Calculated properties

compound  space group  case  functional  remark  result  measured
rhombohedral HgSnS₂  R3m  -  r2SCAN meta-GGA  without LO-TO splitting  top zone-centre optical mode 287 cm-1  -
cubic AlKCs₂Cl₆  Fm3̄m  -  DFT (PBEsol)  -  calculated bandgap 4.67 eV  -
MgAg6Sb  P4/mmm  -  r2SCAN meta-GGA  -  absolute value of the nuclear quadrupole coupling constant of antimony 177 MHz; maximum antimony nuclear quadrupole resonance (NQR) frequency 53.0 MHz  -
C3H10NBr  P21/m  -  HSE06 hybrid DFT  -  calculated bandgap 6.39 eV  -
monoclinic MnBiSe₂I  C2/m  -  r²SCAN+rVV10  -  single-crystal elastic constant C44 21.4 GPa; single-crystal elastic constant C55 23.1 GPa; single-crystal elastic constant C66 32.3 GPa; single-crystal elastic constant C15 6.4 GPa; single-crystal elastic constant C25 5.6 GPa; single-crystal elastic constant C35 -4.2 GPa  -
CuAlCOCl4  P-1  holes  r²SCAN + spin-orbit coupling  The holes are so heavy that they may hop rather than move in bands, which the calculation assumes  max. power factor/τ (T = 300 K) 2.8 ×10¹⁰ W/(m K² s); max. power factor/τ (T = 600 K) 2.7 ×10¹⁰ W/(m K² s); max. power factor/τ (T = 900 K) 2.5 ×10¹⁰ W/(m K² s)  -
rhombohedral IrCa₄O₆  R3̄c  Sr replacing Ca (SrCa) (8-fold site), substituted fraction x = 1/16  r2SCAN meta-GGA  -  total spin magnetic moment of the cell 4 Bohr magnetons; highest spin magnetic moment among all atomic sites 0.528 Bohr magnetons  -
Nb4AlC3  P63/mmc  -  BEEF-vdW  -  C33 345 GPa; C44 161 GPa; C66 150 GPa  -
rhombohedral Al₂MgS₄  R3̄m  S on the Al site (SAl), Δμ at the growth limit of lowest defect ΔHf  r²SCAN+rVV10 with HSE06 band edges  -  defect formation energy with EF halfway between the VBM and CBM 1.11 eV  -
Ca₃Ti₂O₇ (110) [Cmc2₁] with a GeO₂ (101̄0) [P3₁21] overlayer  -  -  r²SCAN+rVV10  -  minimum interfacial distance 1.75 Å  -
wurtzite BeO  -  S replacing O (SO)  HSE06 hybrid DFT  further charges may be stable  emission linewidth at room temperature for electron capture by the +1 charge state 0.89 eV  -
orthorhombic MgSb₂ (013)  Immm  -  r²SCAN+rVV10  -  E_vac − EF 4.57 eV  -
trigonal Co₂HfP₂  P3̄m1  -  PET-OMat-S (machine-learned potential)  -  C44 98.41 GPa; Poisson's ratio (Hill) 0.312; speed of sound (longitudinal, polycrystalline) 5.700 km s⁻¹; polycrystalline transverse sound velocity 2.977 km s⁻¹; ΘD (elastic) 412.4 K  -
tetragonal Ir₆VTi  P4/mmm  -  r2SCAN meta-GGA  -  K0 335 GPa  -
Ti3Mo5  Pbam  -  DFT (PBEsol)  -  heat of formation -0.04 eV/atom  -
orthorhombic PuCs₂Cl₅  Pnma  -  r²SCAN+U  -  saturation magnetic polarisation Js 0.20 T  -
CuSbSe  P213  Mn substituting for Sb, 1 in 8  HSE06 hybrid DFT  -  total spin magnetic moment of the cell 4.823 Bohr magnetons; highest spin magnetic moment among all atomic sites 4.608 Bohr magnetons  -
orthorhombic AlSc₂Y₂N₅  Immm  -  PET-OMat-S (machine-learned potential)  -  atomic volume 12.4 Å³ per atom  -
orthorhombic AuAgZr₄N₂  Amm2  -  r2SCAN meta-GGA  -  imaginary part of the dielectric constant due to interband transitions at 0.5 eV 47; imaginary part of the dielectric constant due to interband transitions at 0.75 eV 38; imaginary part of the dielectric constant due to interband transitions at 1 eV 31; imaginary part of the dielectric constant due to interband transitions at 1.25 eV 34; imaginary part of the dielectric constant due to interband transitions at 1.5 eV 31; imaginary part of the dielectric constant due to interband transitions at 2 eV 19  -
tetragonal Al₆MoTi  P4/mmm  -  r2SCAN meta-GGA  -  R at λ = 450 nm 56 %; R at λ = 550 nm 50 %; R at λ = 633 nm 51 %; R at λ = 650 nm 53 %  -
Mn3O4  I41/amd  -  HSEsol  the highest of several in any direction  ωLO(q → 0) 734 cm-1  -
tetragonal CaGeO₃  I4₁/a  F replacing O (FO), 16f site at (0.07, 0.33, 0.03), most favorable growth conditions for the defect  r²SCAN with HSE06 band edges  -  formation energy E_f of the defect with charge +1 for a Fermi level at the top of the valence band -2.31 eV; formation energy E_f of the defect with charge -1 for a Fermi level at the top of the valence band 6.08 eV  -
C15 Fe₂Hf  -  -  r²SCAN + spin-orbit coupling  -  hafnium orbital moment m_orb for S ∥ a -0.034 Bohr magnetons; iron orbital moment m_orb for S ∥ a 0.046 Bohr magnetons  -
triclinic V₂RhAg₂S₆  P1̄  -  r2SCAN meta-GGA  -  hole mass 16° off the (010) normal 3.9 m0; hole effective mass mh* at 15° to the [101̄] axis 8.1 m0; hole effective mass mh* at 11° to the [101] axis 24 m0  -
Si₃₃Te₁₀Se₅₇ glass  -  -  r²SCAN with HSE06's shift  a learned potential made the glass  refractive index (1550 nm) 2.173  -
orthorhombic Ga₃Na₈RbP₆  Pnma  -  r2SCAN meta-GGA  -  band center ε_3p − E_VBM of occupied P states -1.65 eV  -
orthorhombic Cu₃PS₄  Pmn2₁  -  revPBE+D3  -  atomic volume 16.5 Å³ per atom  volume 17.52 Å³/atom (diffraction)
tetragonal Ta₂CN  P4/mmm  -  MACE-MPA-0 (machine-learned potential)  -  atomic volume 11.0 Å³ per atom  -
monoclinic Sn₅Se₂I₆  C2/m  -  HSE06 hybrid DFT  -  calculated bandgap 1.80 eV  -
hexagonal LaF₃  P6₃/mmc  -  DD-r²SCANH  -  calculated bandgap 12.18 eV  LaF3 (P-3c1): band gap 9.7 eV
monoclinic ErNa₂SbTe₄  P2/m  -  r²SCAN+rVV10 shifted to the HSE06 gap  -  long-wavelength refractive index 3.22; high-frequency dielectric constant 10.4; refractive index at a wavelength of 589 nm 4.57; Δn(λ → ∞) 0.389; birefringence at 589 nm 1.446; photon energy at which the direct absorption coefficient reaches 1 μm⁻¹ 1.85 eV  -
orthorhombic PdZr₃N  Cmcm  -  r2SCAN meta-GGA  -  imaginary part of the dielectric constant due to interband transitions at 0.5 eV 52; imaginary part of the dielectric constant due to interband transitions at 0.75 eV 37; imaginary part of the dielectric constant due to interband transitions at 1 eV 31; imaginary part of the dielectric constant due to interband transitions at 1.25 eV 31; imaginary part of the dielectric constant due to interband transitions at 1.5 eV 27; imaginary part of the dielectric constant due to interband transitions at 2 eV 20  -